Simulation summary

C$_{10}$H$_{13}$ClN$_{6}$O$_{3}$ (P-1, #2) by r2SCAN+rVV10 -> nearest neighbours (H–O) 0.98 Å, nearest neighbours (H–N) 1.02 Å, nearest neighbours (C–H) 1.08 Å, nearest neighbours (C–N) 1.16 Å, nearest neighbours (C–O) 1.32 Å, nearest neighbours (C–C) 1.39 Å
amorphous aluminum hafnium oxynitride (Al$_{0.82}$Hf$_{0.18}$O$_{0.667}$N$_{0.615}$) by r2SCAN+rVV10 (remark: a learned potential made the glass) -> mean Born charge (Al) 2.71 e, mean Born charge (Hf) 4.36 e, mean Born charge (N) -2.53 e, mean Born charge (O) -2.18 e
WMo$_{2}$PtN (P4/mmm, #123) by r2SCAN -> field gradient Vzz (W) -28.2 ×10²¹ V/m², field gradient's asymmetry (W) 0.00, field gradient Vzz (Mo) -8.81 ×10²¹ V/m², field gradient's asymmetry (Mo) 0.16, quadrupole coupling size (Mo) 4.69 MHz, highest NQR line (Mo) 1.40 MHz
Mn$_{2}$Pt$_{5}$Si (Pbam, #55) by r2SCAN -> largest spin moment within a sphere 4.11 μB, best other order less best altermagnet -13 meV per magnetic atom
AgCu$_{2}$PS$_{4}$ (Pmn2$_{1}$, #31), temperature: 300 K by r2SCAN -> cubic forces at classical thermal displacements percent of harmonic 22, four phonon percent of heat carrying phonons scattering 19, tunnelling percent of conductivity 13
Cu2Sb-type MnAlGe (P4/nmm, #129), under 5 GPa pressure by HSE06 -> calculated band gap 0.00 eV [measured: MnAlGe (P4/nmm) at ambient pressure: band gap 0 eV (metallic, no gap)]
BaSr$_{4}$Zn$_{5}$ (P4/mmm, #123) by r2SCAN -> resistivity times mean free path along worst axis 25.3 ×10⁻¹⁶ Ω m²
NaLiCe$_{2}$Br$_{8}$ (P2/m, #10) by HSE06 -> calculated band gap 4.47 eV
Ag$_{2}$ZnSiS$_{4}$ (Pc, #7) by HSE06 -> net magnetic moment 0.00 μB per atom
La$_{5}$In$_{4}$Al (P4/mmm, #123) by r2SCAN -> wavelength (dip in reflectance) 620 nm, reflectance (dip in reflectance) 56 %
LuMoO$_{4}$Cl (P-1, #2), temperature: 300 K by r2SCAN -> lattice thermal conductivity (a) 2.6 W/(m K), lattice thermal conductivity (b) 2.9 W/(m K), lattice thermal conductivity (c) 2.6 W/(m K)
BaIn$_{2}$Ga$_{4}$ (Immm, #71) by r2SCAN -> shear modulus 31.9 GPa, Young's modulus 78.3 GPa, Poisson ratio 0.23, density 6.30 g/cm³, hydrostatic bulk modulus 47.1 GPa, universal anisotropy index 0.26
HgZn$_{2}$Te$_{3}$ (Pm, #6), antimony substituting for zinc (Sb$_{Zn}$) (site 4 of 4), substituted fraction x = 1/8 by HSE06 (remark: doubtful) -> calculated widest gap near the Fermi level 0.387 eV
HfSe3 (Cmcm) by r2SCAN+rVV10 -> volume 24.0 Å³ per atom
BaMg2V2O8 (I41/acd) by r2SCAN -> mean on site force constant (Ba) 101 N/m, mean on site force constant (Mg) 152 N/m, mean on site force constant (V) 806 N/m, mean on site force constant (O) 242 N/m
Hf3V4P4 (Immm) by r2SCAN -> formation energy -1.05 eV per atom
SrCa$_{2}$F$_{7}$ (Cm, #8) by r2SCAN -> elastic constant (C44) 40.3 GPa, elastic constant (C55) 43.0 GPa, elastic constant (C66) 35.3 GPa, elastic constant (C15) 8.7 GPa, elastic constant (C25) -4.3 GPa, elastic constant (C35) 8.1 GPa
Li$_{5}$SbO$_{5}$ (C2/m, #12) by HSE06 -> calculated band gap 4.96 eV
AcOBr (P4/nmm, #129) by PBEsol -> lattice constant a 4.262 Å, lattice constant c 7.432 Å [measured: a = 4.29, c = 7.42 Å (PbFCl type)]
Cs$_{2}$Au$_{2}$HfSe$_{3}$S (P1, #1) by r2SCAN -> density 6.695 g/cm³, mean distance to the nearest neighbour 2.752 Å, lattice constant a 6.171 Å, lattice constant b 6.182 Å, lattice constant c 7.832 Å, mean distance from the Au site to its 4 nearest neighbours 2.644 Å
MnAl2TiO6 (R3), -0.5% biaxial strain in the (0001) plane by SevenNet-l3i5 (machine-learned potential) (remark: not the ground state) -> energy relative to the unstrained cell 0.661 meV/atom, mean in-plane stress, positive in tension -2.172 GPa
AcGaIrO6 (P312) by HSE06 -> calculated least direct gap 1.83 eV
TaMo2 (P4/mmm) by r2SCAN -> bulk modulus 253 GPa
BaPd$_{3}$Ag$_{2}$ (P6/mmm, #191) by r2SCAN -> daylight through a 10 nm film 26 %, width of hyperbolic range 0.00 eV, mean interband ε2 from 800 to 2500 nm 16